Calculated properties

Task: estimate the r²SCAN result for Sr3InSn3 [C2/m].
Answer: average volume per atom 33.1 Å³/atom

Task: estimate the OFR2 result for PtTi3 [Pm-3n].
Answer: average volume per atom 15.6 Å³/atom
In the lab, it shows a volume of 15.91 Å³/atom (diffraction).